First-principles data

CaF2 in Fm-3m (at 8 GPa) was studied in GGA-PBEsol, where its lowest optical-branch frequency at the BZ center (negative for an imaginary mode) equals 307.2 cm⁻¹, its orientation-averaged phonon thermal conductivity at room temperature equals 18.82 W m-1 K-1 and its average κ_L at room temperature (isotopically pure) equals 19.01 W m-1 K-1. When CaF2 (fluorite, Fm-3m) at ambient pressure is measured, the thermal conductivity is 9.71 W/(m K).
Within r²SCAN, Li2Cu3AlO6 in #12 is found to have a ΔH_f of -1.6 eV/atom.
KYO2 in R-3m was studied in r²SCAN, where its G equals 55 GPa and its modulus of elasticity in tension equals 136 GPa.
BaSn2S3 in Cm was studied in DD-RSH-CAM with spin-orbit coupling, where its calculated band gap equals 1.1 eV.
VMoCSi in #156 was studied in MACE-MPA-0 (machine-learned potential), where its volume equals 12 Å^3/atom.
A 2D sheet of AlNbAs2Br2 in #6 (1-layer slab) was studied in PBE+D3(BJ), where its energy of cleavage equals 0.4 J/m².
Within r²SCAN, BaBeSi in P-6m2 is found to have a ΔH_f of -0.2 eV/atom.
Within r²SCAN, ruthenium aluminide in #221 (with the lattice vectors of RuSi) is found to have a D(E) averaged from about 0.2 eV below to about 0.2 eV above E_F of 0.685 states/eV per atom, an avg. Fermi velocity v_F of 6.293 10⁵ m/s, a direction-averaged Drude plasma frequency of 8.481 eV and a ρ_0λ averaged over transport directions of 5.351 10⁻¹⁶ Ω m².
disodium cyanamide in #12 was studied in r2SCAN+rVV10, where its lowest optical phonon frequency equals 138 cm⁻¹, its highest phonon frequency at Γ with the non-analytical term correction equals 2152 cm⁻¹ and its combined spectral width of the hyperbolic regions equals 169 cm⁻¹.
Within r²SCAN, MoAlB MAB phase in #63 is found to have a G of 154 GPa and a modulus of elasticity in tension of 377 GPa. Experiment gives it a shear modulus of 151.2 GPa (layered orthorhombic MoAlB, ceramic, 300 K, resonant ultrasound spectroscopy) and a Young's modulus of 372.9 GPa (layered orthorhombic MoAlB, ceramic, 300 K, resonant ultrasound spectroscopy).
face-centered cubic titanium was studied in DFT-LDA, where its D(E) averaged from about 0.2 eV below to about 0.2 eV above E_F equals 1.579 states/eV per atom and its avg. Fermi velocity v_F equals 3.791 10⁵ m/s.
molybdenum ditelluride in #160 was studied in a calculation of effective masses (r2SCAN on HSE06+D3's structure, without spin-orbit coupling), where its average effective mass of holes equals 1.32 m_0, its conduction-band density of states effective mass equals 1.55 m_0, its lightest principal electron mass equals 0.40 m_0, its maximum directional electron effective mass equals 0.52 m_0, its energy separation to the next conduction band at the CBM equals 1.06 eV and its m*_DOS,h equals 2.39 m_0.